Calculated properties

At the r²SCAN+rVV10 level, LaAg₂SnSe₄ (P2/m, no. 10) shows a states at the Fermi level of 0.18 per eV per atom.
At the r2SCAN level, Sc₃ZrN₄ (Cmmm, no. 65) shows a wavelength (dip in reflectance) of 650 nm and a reflectance (dip in reflectance) of 1 %.
According to r2SCAN, Ba₂RhO₄ (I4/mmm, no. 139) has a formation energy of -2.2 eV/atom.
According to r²SCAN+rVV10, Tl(0001) on LaAlO3(10−10) (rhombohedral perovskite structure) has a spacing of 2.23 Å.
According to r2SCAN, La₂MnIrN₄ (P4/mmm, no. 123) has a formation energy of -0.9 eV/atom.
Experiment gives Li2IrO3 (C2/m) a band gap of 0.34 eV (optical conductivity onset). According to RPBE, α-lithium iridate (C2/m, no. 12) has a calculated band gap of 0.2 eV.
According to PBEsol, BaGd₂O₄ (Pnma, no. 62) has a highest polar longitudinal frequency of 558 cm-1.
According to r²SCAN shifted to the HSE06 gap, Na₃In(PO₄)₂ (P2₁/c, no. 14) has an onset of direct absorption at 1 per μm of 6.38 eV, a calculated onset above band gap of 0.88 eV, an onset of direct absorption at 10 per μm of 7.10 eV, a direct absorption at 589 nm of 0.00 per μm and an efficiency of an ideal solar cell 0.5 μm thick by direct absorption of 0.0 %.